Computed values

At the r2SCAN level, NaLiRa2F6 (#123) shows a cell volume per atom of 14 Å³ per atom.
According to PET-OMat-S (machine-learned potential), TiTaAl2 (#47) has a cell volume per atom of 16 Å³ per atom.
According to r2SCAN, CsCu3S2 (#164) has a cell volume per atom of 27 Å³ per atom.
According to HSE06, RbTlH2S2 (Pm) has a cell volume per atom of 26 Å³ per atom.
According to PBE, WC-type molybdenum phosphide (+1.5% biaxial strain parallel to (10-10)) has a cell volume per atom of 15 Å³ per atom. Experiment gives unstrained MoP (P-6m2) a volume of 14.35 Å³/atom (diffraction).
According to r2SCAN+rVV10, Li3HoBr6 (#12) has a cell volume per atom of 25 Å³ per atom.
According to rSCAN, half-Heusler TiPtGe has a cell volume per atom of 17 Å³ per atom.
According to r2SCAN, V5O6 (#12) has a cell volume per atom of 10 Å³ per atom.
According to TPSS, GaAlN2 (P4/nmm) has a cell volume per atom of 9 Å³ per atom.
At the LDA level, B2NP (#38) (uniaxial [100] strain of -3%) shows a cell volume per atom of 10 Å³ per atom.
According to r2SCAN, LiAl7Si2N10 (#29) has a cell volume per atom of 10 Å³ per atom.
At the GFN1-xTB (tight binding) level, Cu (Fm-3m) shows a cell volume per atom of 14 Å³ per atom. When Cu (Fm-3m) is measured, the volume is 11.79 Å³/atom (293 K, diffraction).